Calculations on K₂SrZn₂S₄ (potassium strontium zinc sulfide) [C2/m] with PBEsol yield an effective mass of electrons of 0.28 m_0.

With mBEEF, we obtain for a neutral La-site vacancy (V_La) (14-fold site) in intermetallic La₅Ag₂Sn [I4/mcm] (supercell of 32 atoms) a density of electronic states g(E) within roughly 0.4 eV on either side of the Fermi level of 1.220 states/eV per atom.

With HSE06, we obtain for Li5SbS [P4/mmm] a theoretical minimum vertical gap between the valence and conduction bands of 1.99 eV, a theoretical Eg (with SOC) of 1.13 eV and a theoretical minimum vertical band gap in the presence of SOC of 1.82 eV.

Calculations on Sr₂AuSb (strontium gold antimonide) [Fm-3m] with r²SCAN+rVV10 yield a bulk elastic modulus of 43 GPa.

With r²SCAN+U, we obtain for NaCd₂MoF₈ (sodium cadmium molybdenum fluoride) [Cmmm] a me* along c of 0.54 m_0, an effective mass of electrons along the crystallographic a axis of 0.56 m_0 and a me*[010] of 0.61 m_0.

Calculations on the low-temperature Ag₇PS₆ argyrodite(111) surface (3 S termination above 6 Ag, 3 Ag, 3 Ag (out of Ag₃S) and 4 S, from the bulk band edges) with r²SCAN yield a valence band maximum below the vacuum level of 5.54 eV.

With r²SCAN, we obtain for Ca3Ni4Sn4 [I-43m] a net magnetic moment μ of 0.13 Bohr magnetons per atom.

With r²SCAN, we obtain for KIO₂F₂ [Pca2₁] an avg. Bader vol. (K) of 19.9 Å^3, an avg. Bader vol. (I) of 15.7 Å^3, an avg. Bader vol. (O) of 18.0 Å^3 and an avg. Bader vol. (F) of 16.6 Å^3.

With r²SCAN+rVV10, we obtain for CaGa₂S₄ (calcium gallium sulfide) [Cccm] a density of 3.36 g cm⁻³, an energy above the lowest-energy combination of other phases of 19 meV per atom and an E_coh per atom of 4.24 eV atom⁻¹.

With rVV10, we obtain for a Cl substitutional on I (Cl_I) in LaFBrI [R3m] (1/7 substitution) a substitution energy E_sub of -0.82 eV.

Calculations on intermetallic Fe₂Rh₄InAl [P4/mmm] with r²SCAN yield an elastic tensor component C11 of 324 GPa, an elastic tensor component C12 of 113 GPa, an elastic tensor component C13 of 169 GPa, an elastic tensor component C33 of 267 GPa, an elastic tensor component C44 of 116 GPa and an elastic tensor component C66 of 93.3 GPa.

With r²SCAN, we obtain for AgSb5O13 [Cmcm] an elastic tensor component C11 of 340 GPa, an elastic tensor component C12 of 48.4 GPa, an elastic tensor component C13 of 49.2 GPa, an elastic tensor component C22 of 263 GPa, an elastic tensor component C23 of 93.6 GPa and an elastic tensor component C33 of 225 GPa.

With MACE-MPA-0 (machine-learned potential), we obtain for SnGe2Si2 [C2/m] a lowest ω_opt(Γ) (< 0 if imaginary) of 60.88 1/cm.

Calculations on intermetallic SrCuSn [P4/nmm] with PBEsol yield a density of electronic states g(E) within roughly 0.2 eV on either side of the Fermi level of 0.524 states/eV per atom, a Hill-averaged shear modulus GH of 24.76 GPa, a VRH-averaged elastic modulus E of 63.21 GPa, a single-crystal elastic constant C11 of 98.35 GPa, a single-crystal elastic constant C12 of 24.95 GPa and a single-crystal elastic constant C13 of 27.52 GPa.

Calculations on NbO₂ (niobium oxide) [P2₁/c] with r²SCAN yield a modulus of elasticity in shear of 96.7 GPa, a modulus of elasticity of 255 GPa, a Poisson ratio (ν) of 0.32, a density of 6.37 g cm⁻³, an incompressibility K of 228 GPa and a universal anisotropy index (5G_V/GR + KV/KR − 6) of 0.38. Experimentally, NbO2 (I41/a) has a density of 5.9 g/cm³ (X-ray) and a bulk modulus of 235 GPa. Experimentally, NbO2 (tetragonal, I41/a) has a shear modulus of 97.19 GPa (296 K, Hill average from single-crystal constants, ultrasonic pulse) and a Poisson's ratio of 0.319 (296 K, Hill average from single-crystal constants, ultrasonic pulse).

Calculations on conduction electrons in α-PbO2-type GeO₂ with HSE06 + spin-orbit coupling yield a S at carrier concentration 1e+18 cm⁻³ and T = 600 K of -408 uV/K, a S at carrier concentration 1e+19 cm⁻³ and T = 600 K of -217 uV/K and a S at carrier concentration 1e+20 cm⁻³ and T = 600 K of -71 uV/K.

Calculations on SrLaScO4 [I4mm] with GW (G0W0 from r²SCAN) yield a theoretical direct gap Eg,dir of 5.132 eV.

Calculations on intermetallic Ti₂Fe₃ [I4/mmm] with r²SCAN yield a σ_abs/V for a small spherical nanoparticle in water at λ = 400–700 nm of 11 μm²/μm³ and a σ_abs/V for a small spherical nanoparticle in water at λ = 700–1350 nm of 4.9 μm²/μm³.

With r²SCAN, we obtain for intermetallic ScZn₂In [Cmcm] a distance between nearest zinc atoms of 2.80 Å, a NN Sc–Zn separation of 2.85 Å and a NN Zn–In separation of 2.90 Å.

With r²SCAN+D3(BJ), we obtain for rhombohedral As₂Te₃ a cell length a of 4.046 Å and a lattice constant c of 29.77 Å. Experimentally, it has a = 4.047, c = 29.492 Å (300 K, powder diffraction).

Calculations on a Ce substitutional on Cd (Ce_Cd) in Mg₂CdZnSe₄ (magnesium cadmium zinc selenide) [I-42m] (under the most favorable growth conditions for the defect) with r²SCAN+rVV10 with HSE06 band edges (remark: further charges may be stable) yield a defect formation enthalpy with the Fermi energy at midgap of 1.12 eV.

With r²SCAN, we obtain for Fe4CoAl [P4/mmm] a mean imaginary relative permittivity ε″ due to interband transitions in the 800–2500 nm range of 35.9, a ⟨σ_abs⟩/V over the 700–1350 nm band for a small sphere in H₂O of 5.4 μm² per μm³ and a ⟨σ_abs⟩/V over the 400–700 nm band for a small sphere in H₂O of 15.3 μm² per μm³.

Calculations on C₁₅H₁₄INO [P2₁] with r²SCAN+rVV10 yield a me*[010] of 4.0 m_0, an electron effective mass at 2° from the normal to the bc plane of 7.0 m_0 and an electron m* at 2° relative to the c axis of 18 m_0.

With r²SCAN, we obtain for BaCa₂Br₆ (barium calcium bromide) [P-31m] a heat of formation of -2.49 eV atom⁻¹.